r2SCAN run on CsAcTeSe [R3m], +0.5% uniaxial strain along [11-20] finished: volume = 42.9 Å³/atom
r²SCAN+rVV10 run on WSe5 [P1] finished: volume = 26.3 Å³/atom
r2SCAN run on PbGe(PO4)2 [C2/c] finished: volume = 12.6 Å³/atom
MACE-MPA-0 (machine-learned potential) run on NbPt [P2/m] finished: volume = 16.5 Å³/atom
r2SCAN run on potassium hexafluororhodate(IV) [P-3m1] finished: volume = 14.5 Å³/atom
r2SCAN run on PbZn8Sn3O16 [P2] finished: volume = 11.7 Å³/atom
HSEsol run on Cs2NaInCl6 [Fm-3m] finished: volume = 28.8 Å³/atom
PBEsol run on InSb2Se [P4/mmm] finished: volume = 26.6 Å³/atom
PBEsol run on ScInB2N4 [P4/mmm] finished: volume = 9.5 Å³/atom
r2SCAN run on SrSc2Ir9 [R-3m] finished: volume = 17.1 Å³/atom
r2SCAN run on MnRh4Ge2 [R-3m] finished: volume = 14.5 Å³/atom
r²SCAN+rVV10 run on CuGaSiP3 [Pnnm], no spin finished: volume = 18.3 Å³/atom
rev-vdW-DF2 run on tin monoxide [Cmce] finished: volume = 18.0 Å³/atom [measured: SnO (P4/nmm): volume 17.46 Å³/atom (diffraction)]
PBEsol run on Ca3LaRh4Sn8 [Cm], at 2 GPa finished: volume = 21.5 Å³/atom
r²SCAN+U run on CuMnAsO6 [P-31c] finished: volume = 9.5 Å³/atom
optB88-vdW run on Ti2CoAu [P4/mmm] finished: volume = 15.0 Å³/atom
r²SCAN+rVV10 run on Ca5Sb3Br [P63/mcm] finished: volume = 28.5 Å³/atom
r2SCAN run on Ca6Cu2Si7 [C2/m] finished: volume = 20.9 Å³/atom
r2SCAN run on Mg2Ag2Au3 [C2/m] finished: volume = 17.5 Å³/atom
r2SCAN run on barium monoferrite [Cmc21] finished: volume = 15.4 Å³/atom [measured: volume 15.47 Å³/atom (diffraction)]
r2SCAN run on VCrBC [Cmcm] finished: volume = 8.6 Å³/atom
MACE-MPA-0 (machine-learned potential) run on ordered CdS0.5Se0.25Te0.25 [Cm] finished: volume = 29.7 Å³/atom
r2SCAN run on CaLaAgS3 [Cmcm] finished: volume = 23.9 Å³/atom
GFN1-xTB (tight binding) run on Al3PAs2 [P63mc] finished: volume = 21.5 Å³/atom